Simulation summary

Formula, Symmetry, Case, Theory, Workfunction [eV], measured
(11-20) hexagonal Ti4SnN2O surface, P-6m2, 4.6 Å thick film, DFT-LDA, 3.46, -
Sc5SnTe5, C2/m, "(100) surface, 6.1 Å film", SOGGA, 3.97, -
(100) tetragonal YPdPtSi2 surface, P4/nmm, "outermost layer YPdPtSi2, subsurface YPdPtSi2", r²SCAN, 4.32, -
(110) perovskite-type TmRh3B surface, -, "outermost layer 2 Rh, subsurface TmRhB", r²SCAN, 4.15, -
(100) tetragonal Ti6CN2 surface, P42/mnm, "outermost layer 3 Ti, subsurface CN2", r²SCAN, 3.24, -
Fe12GaSi3, R-3m, (11-20) surface, r²SCAN, 4.73, -
(100) tetragonal MgPt5As surface, P4/mmm, "outermost layer MgPt2, subsurface Pt3As", r²SCAN, 4.59, -
(0001) trigonal PdPtIn2 surface, P-3m1, -, r²SCAN, 4.30, -
(100) orthorhombic AuSn surface, Pnma, "outermost layer Au, subsurface Sn", r²SCAN, 4.39, -
Ta5B6, Cmmm, (111) surface, r²SCAN, 4.33, -
SrOs2RhIrB4, P2, (001) surface, r²SCAN, 3.27, -
(100) tetragonal BaMg2AgZn surface, I4mm, 6.8 Å thick film, HISS, 3.06, -
MgSc2Pd4Sn, R-3m, "(11-20) surface, 4.6 Å film", vdW-DF2, 4.05, -
(100) monoclinic La3Co2Ga3 surface, C2/m, "outermost layer Ga, subsurface La", r²SCAN, 3.00, -
(110) orthorhombic MoMn2B4 surface, Immm, -, r²SCAN, 4.73, -
alpha-Zr, P63/mmc, (11-22) surface, r²SCAN, 3.54, Zr (P63/mmc): work function 3.95 eV (photoelectric yield)